{"formula": "CdI2-type Se2Sn", "xc": "hybrid DFT (HSE06)", "theoretical VBM–CBM gap [eV]": 1.28, "experiment": "band gap 1.0 eV"}
{"formula": "monoclinic Ca4GaPd", "sg": "C2/c", "xc": "DFT (r2SCAN)", "Ca 3d projected DOS at the Fermi level (states/eV per Ca atom)": 0.41, "Pd 4d projected DOS at the Fermi level (states/eV per Pd atom)": 0.11, "Ga 4s projected DOS at the Fermi level (states/eV per Ga atom)": 0.026, "Ga 4p projected DOS at the Fermi level (states/eV per Ga atom)": 0.84}
{"formula": "orthorhombic Ba3CaSi2", "sg": "Ibam", "case": "point defect N_{Si}, growth conditions giving the lowest defect formation energy", "xc": "r²SCAN with HSE06 band edges", "remark": "further charges may be stable", "formation energy with the Fermi level at midgap [eV]": 1.38}
{"formula": "monoclinic LuNbO4 (001) surface", "sg": "P2/c", "case": "O termination above O and LuNb, from the bulk band edges", "xc": "hybrid DFT (HSE06)", "CBM depth below vacuum [eV]": 3.61}
{"formula": "monoclinic Ag3Se8Sn4", "sg": "C2/m", "xc": "r²SCAN+rVV10", "net magnetization [μB/atom]": 0.00}
{"formula": "orthorhombic GaO4V", "sg": "Cmcm", "xc": "DFT (r2SCAN)", "V–O nearest-neighbor distance [Å]": 1.65, "Ga–O nearest-neighbor distance [Å]": 1.96}
{"formula": "Ca3Cu2", "sg": "Cmc21", "xc": "r²SCAN+rVV10", "second-order elastic constant C11 [GPa]": 54.4, "second-order elastic constant C12 [GPa]": 24.1, "second-order elastic constant C13 [GPa]": 23.0, "second-order elastic constant C22 [GPa]": 47.1, "second-order elastic constant C23 [GPa]": 18.1, "second-order elastic constant C33 [GPa]": 41.6}
{"formula": "EuPd3B", "sg": "Pm-3m", "xc": "DFT (r2SCAN)", "Pd–B nearest-neighbor distance [Å]": 2.17, "Eu–Pd nearest-neighbor distance [Å]": 3.07}
{"formula": "triclinic Co3La4MnO12 (001) surface", "sg": "P-1", "case": "2 O termination above CoMn", "xc": "DFT (r2SCAN)", "work function [eV]": 5.45}
{"formula": "trigonal IKO6Pt", "sg": "P312", "xc": "DFT (r2SCAN)", "maximum phonon frequency [cm-1]": 679, "highest zone-centre LO frequency [cm-1]": 679, "mean vibrational frequency [cm-1]": 379, "Debye characteristic temperature from the first moment of the phonon spectrum [K]": 727, "largest gap in the phonon spectrum [cm-1]": 109, "ZPVE [meV per atom]": 70.5}
{"formula": "tetragonal Pt2SrTiZn", "sg": "I-4m2", "xc": "DFT (r2SCAN)", "avg. Im ε_inter for λ from 800 to 2500 nm": 28}
{"formula": "KCuFe2Cl8", "sg": "P-3", "xc": "r²SCAN+U+rVV10", "hull distance [meV per atom]": 57, "calculated density [g/cm3]": 2.84}
{"formula": "triclinic AsBaCr2O10", "sg": "P-1", "xc": "DFT (r2SCAN)", "second-order elastic constant C11 [GPa]": 51.7, "second-order elastic constant C12 [GPa]": 26.4, "second-order elastic constant C13 [GPa]": 18.5, "second-order elastic constant C22 [GPa]": 80.2, "second-order elastic constant C23 [GPa]": 28.2, "second-order elastic constant C33 [GPa]": 60.1}
{"formula": "Hg2CdSe3", "sg": "Cc", "case": "interstitial B", "xc": "r²SCAN+rVV10", "change in total magnetization of the cell upon insertion of one B atom [μ_B]": 0.00}
{"formula": "monoclinic Ge2HfK2O7", "sg": "C2/c", "xc": "DFT (r2SCAN)", "Hf quadrupolar coupling constant C_Q (absolute value) [MHz]": 636, "highest nuclear quadrupole resonance frequency of hafnium [MHz]": 122, "electric field gradient V_zz at Ge [×10²¹ V/m²]": 6.91, "(V_xx − V_yy)/V_zz at the Ge site": 0.32, "Ge quadrupolar coupling constant C_Q (absolute value) [MHz]": 32.8, "highest nuclear quadrupole resonance frequency of germanium [MHz]": 5.41}
{"formula": "orthorhombic Ag2O4Se", "sg": "Fddd", "xc": "r²SCAN+rVV10", "volume [Å³ per atom]": 13.9, "experiment": "volume 14.60 Å³/atom (diffraction)"}
{"formula": "tetragonal AgAlCd2S4", "sg": "I-42m", "xc": "r²SCAN shifted to the HSE06 gap", "theoretical absorption edge offset above E_g [eV]": 0.14, "direct absorption onset at α = 10 μm⁻¹ [eV]": 4.03, "α at 589 nm (direct transitions only) [per μm]": 0.00, "photovoltaic efficiency limit of a 0.5 μm film from direct optical transitions [%]": 10.0}
{"formula": "trigonal BiO6RhTe", "sg": "P-31c", "case": "holes", "xc": "HSE06+SOC", "max. power factor/τ (T = 300 K) [×10¹⁰ W/(m K² s)]": 13, "max. power factor/τ (T = 600 K) [×10¹⁰ W/(m K² s)]": 22, "max. power factor/τ (T = 900 K) [×10¹⁰ W/(m K² s)]": 26}
{"formula": "orthorhombic GeNSc4Sn", "sg": "Cmcm", "xc": "DFT (r2SCAN)", "calculated density [g/cm3]": 4.717, "average nearest-neighbor distance [Å]": 2.415, "unit-cell edge length a [Å]": 6.091, "lattice parameter b [Å]": 14.61, "cell parameter along the c axis [Å]": 6.096, "mean nearest-neighbour (NN) distance of tin for a coordination number of 9 [Å]": 3.029}
{"formula": "orthorhombic AuLa3Ru", "sg": "Pnma", "xc": "DFT (r2SCAN)", "DOS(E_F) (with SOC) [per eV per atom]": 0.65}
{"formula": "stannite CuGaSe4Zn2 (110) surface", "sg": "I-42m", "case": "CuGaSe2 termination above Zn2Se2, from the bulk band edges", "xc": "hybrid DFT (HSE06)", "surface ionization potential [eV]": 5.82}
{"formula": "Ba2CoMoO6", "sg": "Fm-3m", "case": "at 600 K", "xc": "r²SCAN+U", "upper cut-off frequency enclosing 50% of the integrated spectral thermal conductivity κ(ω) [cm-1]": 73, "upper cut-off frequency enclosing 90% of the integrated spectral thermal conductivity κ(ω) [cm-1]": 287}
{"formula": "Sc3Mg6Ag", "sg": "P21/m", "xc": "DFT (r2SCAN)", "volume [Å³ per atom]": 22.1}
{"formula": "rhombohedral Br8In5Mn", "sg": "R3m", "xc": "r²SCAN+U+rVV10", "electron effective mass in the ab plane [m_0]": 0.56, "electron effective mass along c [m_0]": 1.2}